Computed values

compound	space group	method	result	lab value
KCaPrCl₆	#163	r2SCAN+rVV10 shifted to the HSE06 gap	refractive index at long wavelengths 1.65; electronic permittivity 2.71; refractive index at 589 nm 1.67; birefringence at long wavelengths 0.024; birefringence at 589 nm 0.026; Abbe number 41	-
RbPbLaBr₆	#163	r2SCAN+rVV10 shifted to the HSE06 gap	refractive index at long wavelengths 1.81; electronic permittivity 3.29; refractive index at 589 nm 1.86; birefringence at long wavelengths 0.035; birefringence at 589 nm 0.040; Abbe number 26	-
PrBi₂O₄Br	#123	r2SCAN shifted to the HSE06 gap	refractive index at long wavelengths 2.28; electronic permittivity 5.21; refractive index at 589 nm 2.39; birefringence at long wavelengths 0.132; birefringence at 589 nm 0.148; onset of direct absorption at 1 per μm 3.02 eV	-
Li₃BaSr₂BiSb₂	#38	r2SCAN+rVV10 shifted to the HSE06 gap	refractive index at long wavelengths 3.00; electronic permittivity 9.02; refractive index at 589 nm 3.92; birefringence at long wavelengths 0.008; birefringence at 589 nm 0.052; onset of direct absorption at 1 per μm 1.61 eV	-
Cs₂Li₂TiS₄	#132	r2SCAN+rVV10 shifted to the HSE06 gap	refractive index at long wavelengths 2.03; electronic permittivity 4.11; refractive index at 589 nm 2.11; birefringence at long wavelengths 0.019; birefringence at 589 nm 0.024; Abbe number 15	-
MnWO4	P2/c	r2SCAN+U shifted to the HSE06 gap	refractive index at long wavelengths 2.25; electronic permittivity 5.06; refractive index at 589 nm 2.35; birefringence at long wavelengths 0.172; birefringence at 589 nm 0.208; Abbe number 15	refractive index 2.22 (huebnerite, at 589 nm), electronic permittivity 5.59 (monoclinic wolframite-type, single crystal, along a, 10 K, polarized infrared reflectivity), size of the birefringence 0.13 (hübnerite, single crystal, at 589 nm)
RbK₄Pu₃O₁₂	#229	r2SCAN shifted to the HSE06 gap	refractive index at long wavelengths 2.07; electronic permittivity 4.30; refractive index at 589 nm 2.25; onset of direct absorption at 1 per μm 2.51 eV; computed onset above band gap 0.29 eV; onset of direct absorption at 10 per μm 2.75 eV	-
CsAtF	#139	r2SCAN shifted to the HSE06 gap + spin-orbit coupling	refractive index at long wavelengths 1.96; electronic permittivity 3.84; refractive index at 589 nm 2.13; birefringence at long wavelengths 0.586; birefringence at 589 nm 0.901; onset of direct absorption at 1 per μm 2.20 eV	-